| crystal | space group | system | functional | remark | result | measured |
|---|---|---|---|---|---|---|
| GaSe | C2/m | - | r2SCAN+rVV10 | - | cell volume per atom 24.7 A^3/atom | GaSe (P63/mmc): volume = 24.13 Å³/atom (diffraction) |
| NiAs-type PdTe | - | biaxial ε_∥ = +1.5%, (0001) plane | DFT (PBEsol) | - | phonon-limited basal-plane resistivity at 300 K 24.66 uOhm cm; phonon contribution to the c-axis resistivity at 300 K 17.52 uOhm cm; electron-phonon coupling parameter 0.664; electronic mean free path ℓ at 300 K 5.329 nm | unstrained PdTe (NiAs-type hexagonal, P63/mmc): resistivity = 61.7 μΩ cm (single crystal, 300 K, four-probe resistivity); unstrained PdTe (P63/mmc): electron–phonon coupling constant = 0.7 (polycrystal, by McMillan's formula, McMillan formula from Tc and a Debye temperature of 200 K) |
| Ag2CdBr4 | I-4 | - | r2SCAN+rVV10 | - | enthalpy of formation -0.62 eV atom⁻¹ | - |
| HfOsGe | Pnma | - | DFT (PBE) | - | enthalpy of formation -0.55 eV atom⁻¹ | - |
| zinc-blende InP | F-43m | -0.75% biaxial strain in the (111) plane | DFT (PBEsol) | - | polycrystalline longitudinal sound velocity 4.844 km/s; transverse wave speed c_T in a polycrystalline solid 2.585 km/s; Debye temperature (elastic) 293.7 K | unstrained InP (F-43m): longitudinal speed of sound = 5.13 km/s; unstrained InP (zincblende, F-43m): transverse speed of sound = 3.103 km/s (300 K, one of two shear modes), Debye temperature = 321 K (300 K) |
| CaRh | Pnma | - | r2SCAN meta-GGA | - | ρ 4.97 g/cm^3; formation energy with respect to competing phases 90 meV atom⁻¹; E_coh 4.06 eV atom⁻¹; density of states at the Fermi energy 0.47 per eV per atom | - |
| Li4SnO4 | C2/m | - | DFT (PBEsol) | - | ρ 3.73 g/cm^3 | - |
| Pd3Pt5P | Cmcm | - | DFT (PBEsol) | - | enthalpy of formation -0.22 eV atom⁻¹ | - |
| K2Cu9S6 | P-31m | - | r2SCAN meta-GGA | - | ρ 3.35 g/cm^3; formation energy with respect to competing phases 64 meV atom⁻¹; E_coh 3.64 eV atom⁻¹; density of states at the Fermi energy 0.35 per eV per atom | - |
| Ru2Ir | Immm | - | r2SCAN meta-GGA | - | enthalpy of formation 0.01 eV atom⁻¹ | - |
| Li3AgCl4 | Pm-3m | - | DFT (PBEsol) | - | cell volume per atom 18.0 A^3/atom | - |
| LiCa3VO5 | C2 | - | r2SCAN+U | the magnetic order is undecided | maximum on-site magnetic moment 1.53 Bohr magnetons; saturation magnetic polarisation J_s 0.19 T; magnetic energy difference ΔE = E_other − E_FM (lowest-energy other order) 0.0 meV per magnetic atom | - |
| SrPt2 | Fd-3m | - | DFT (PBEsol) | - | cell volume per atom 19.4 A^3/atom | - |
| NaBP2O7 | P-1 | - | r2SCAN+rVV10 | - | ρ 2.49 g/cm^3; E_coh 5.59 eV atom⁻¹ | - |
| FeSbO4 | F222 | +2.4% biaxial strain in the (100) plane, other dimensions held | r2SCAN meta-GGA | - | theoretical band gap 2.40 eV | - |
| LiWN2 | P63/mmc | - | r2SCAN meta-GGA | - | ρ 9.38 g/cm^3; formation energy with respect to competing phases 109 meV atom⁻¹ | - |